With r2SCAN+U+rVV10, we obtain for VRbBr3 (No. 185) a VB1–VB2 splitting in the spin channel of the VBM of 0.00 eV.
With phonons at Γ and the response to a field (r2SCAN+rVV10), we obtain for ZnAl2GeN4 (I-42m) an AMSET input static dielectric constant ε_0 of 8.8 and a polar phonon effective energy ħω_eff of 97 meV.
With r2SCAN shifted to the HSE06 gap, we obtain for PdBi2O4 (No. 130) an index of refraction at 589 nm for light polarized perpendicular to the c-axis of 2.52 and a refractive index along the c axis at 589 nm of 2.57.
With r2SCAN+DMFT at 600 K with a fixed double counting, we obtain for Co2LaGeN (No. 63) a relative DMFT spectral weight of the magnetic ions at the poorer gap edge (taken as 0 for no gap or a gap set by a wide band) of 0.00 %.
With HSE06, we obtain for SrZn2Ga (R-3m) a B_0 of 41 GPa.
With r2SCAN, we obtain for HeTi12Ge4 (No. 2) (nonmagnetic calculation) a volume per atom of 16.0 Å3/atom.
With r2SCAN with HSE06 band edges, we obtain for Cu on Mg's site in LiMg2RuH7 (P63/mmc) (in equilibrium with the phases into which the crystal would decompose) (remark: further charges may be stable) a formation energy for E_F in the middle of the band gap of 2.35 eV.
Calculations on V(Zn) in Zn4Cu2Sr9O14 (No. 12) (crystallographic site 4i, (x, y, z) = (0.39, 0, 0.8)) with r2SCAN with HSE06 band edges (remark: further charges may be stable) yield a photoluminescence linewidth at 300 K for recombination of a conduction-band electron with the defect in charge state -1 of 0.53 eV.
Calculations on defect chalcopyrite mercury gallium selenide (T = 600 K) with r2SCAN+rVV10 yield a κ_L of 1.0 W/(m·K), an isotopically pure κ_ph of 1.0 W/(m·K), a lattice thermal conductivity including grain-boundary scattering (100 nm grains) of 0.68 W/(m·K), a phonon thermal diffusivity of 0.62 mm²/s, a volumetric heat capacity at constant volume of 1.60 MJ/(m³ K) and an anharmonic linewidth/frequency (heat-capacity-weighted, %) of 4.1.
Calculations on Ra2CmOsO6 (No. 225) with r2SCAN yield a principal EFG component V_zz at the Ra site of 0.00 ×10²¹ V/m², a V_zz at the Cm site of 0.00 ×10²¹ V/m², a principal EFG component V_zz at the Os site of 0.00 ×10²¹ V/m², a principal EFG component V_zz at the O site of 5.41 ×10²¹ V/m², an EFG asymmetry parameter η at the O site of 0.00 and a magnitude of e²qQ/h at the O site of 3.35 MHz.
Calculations on Ba2Fe2O5 (dibarium ferrite) (No. 123) with HSE06 yield a magnitude of the largest Fe magnetic moment within atomic spheres of 3.79 μB. Measurements on BaFeO2.5 (monoclinic vacancy-ordered perovskite, P21/c) find an ordered moment of 4.2 μB (for Fe, 300 K, neutron powder diffraction).
With r2SCAN, we obtain for YP3O9 (yttrium metaphosphate) (No. 20) (T = 300 K) a volumetric heat capacity at constant volume of 2.06 MJ/(m³ K).
With r2SCAN+rVV10, we obtain for C5H3BrOS (No. 14) a magnitude of e²qQ/h at the S site of 26.4 MHz, a highest nuclear quadrupole resonance frequency of sulfur of 13.7 MHz, a principal EFG component V_zz at the Br site of 77.3 ×10²¹ V/m², an EFG asymmetry parameter η at the Br site of 0.05, a magnitude of e²qQ/h at the Br site of 577 MHz and a highest nuclear quadrupole resonance frequency of bromine of 289 MHz.
With r2SCAN, we obtain for ScAg2LuO4 (No. 164) an in-plane (ab) hole effective mass of 1.5 m_e and a hole effective mass along [001] of 6.0 m_e.
Calculations on the (101) surface of Sr2As (I4/mmm) (ending in half a plane of Sr over Sr and As) with r2SCAN+rVV10 yield a Δz of surface Sr (positive away from the slab center) of 0.95 Å.
With r2SCAN, we obtain for ErSeO3Cl (No. 62) (T = 300 K) a median mean free path of heat-carrying phonons of 22 nm, a thermal-conductivity-weighted median phonon group velocity of 2.2 km/s and a median lifetime of heat-carrying phonons of 6.9 ps.
Calculations on O vacancy in thortveitite-type Sc2Ge2O7 (C2/m) (site 2c at 0 0 0.5, in the growth that favours it most) with r2SCAN with HSE06 band edges (remark: further charges may be stable; The perfect crystal gains by a distortion that a defect or a carrier set off in another calculation, so it is probably unstable at 0 K, and these numbers are for the undistorted form) yield a formation energy for E_F in the middle of the band gap of 0.19 eV.
With HSE06 + spin-orbit coupling, we obtain for conduction electrons in C7H9N2NaO6 (No. 2) (remark: The electrons are so heavy that they may hop rather than move in bands, which the calculation assumes) a (PF/τ)_max (300 K) of 1.4 ×10¹⁰ W/(m K² s), a (PF/τ)_max (600 K) of 1.6 ×10¹⁰ W/(m K² s) and a (PF/τ)_max (900 K) of 2.2 ×10¹⁰ W/(m K² s).
With r2SCAN+rVV10, we obtain for Cs2Y2ZrSe6 (C2/m) a modulus of elasticity in shear of 20.0 GPa, a Young's modulus of 50.3 GPa, a Poisson coefficient of 0.25, a density of 4.62 g/cm3, a hydrostatic bulk modulus of 33.8 GPa and a universal anisotropy index A^U of 0.92.
Calculations on Ga2InYS6 (No. 15) with r2SCAN yield a 44 component of the elastic stiffness tensor in Voigt notation of 37.3 GPa, a 55 component of the elastic stiffness tensor in Voigt notation of 32.0 GPa, a 66 component of the elastic stiffness tensor in Voigt notation of 22.6 GPa, a 15 component of the elastic stiffness tensor in Voigt notation of 1.8 GPa, a 25 component of the elastic stiffness tensor in Voigt notation of 4.9 GPa and a 35 component of the elastic stiffness tensor in Voigt notation of -6.2 GPa.
With r2SCAN+rVV10, we obtain for amorphous Zr35Al27Ti21Si17 oxide (remark: a learned potential made the glass) a density of 4.01 g/cm3.
Calculations on BaLa2Se4 (Cmcm) with r2SCAN+rVV10 shifted to the HSE06 gap yield a computed E_onset − E_g of 0.51 eV, a threshold energy for direct absorption of 10 per micrometer of 3.17 eV, an α_dir(589 nm) of 0.00 per μm and an ideal solar conversion efficiency of a 0.5 micron thick PV cell without phonon-assisted absorption of 10.7 %.
Calculations on Sn2CGe (No. 186) (-3.6% (10-10) biaxial strain) with HSE06 yield an electronic DOS in a window of about ±0.2 eV centered on the Fermi energy of 0.097 states/eV per atom, a strain energy of 30.38 meV atom⁻¹ and an average in-plane stress (tensile positive) of -6.633 GPa.
Calculations on AlZnCu4Hf2 (No. 164) with r2SCAN (remark: metallic, and in good metals electrons carry most of the heat) yield a B/G of 2.02, a longitudinal wave speed c_L of 4.93 km/s, a transverse speed of sound of 2.69 km/s, a mean acoustic wave velocity of 3.00 km/s, a Debye temperature of 363 K and a minimal lattice thermal conductivity (k_min) of 0.95 W/(m·K).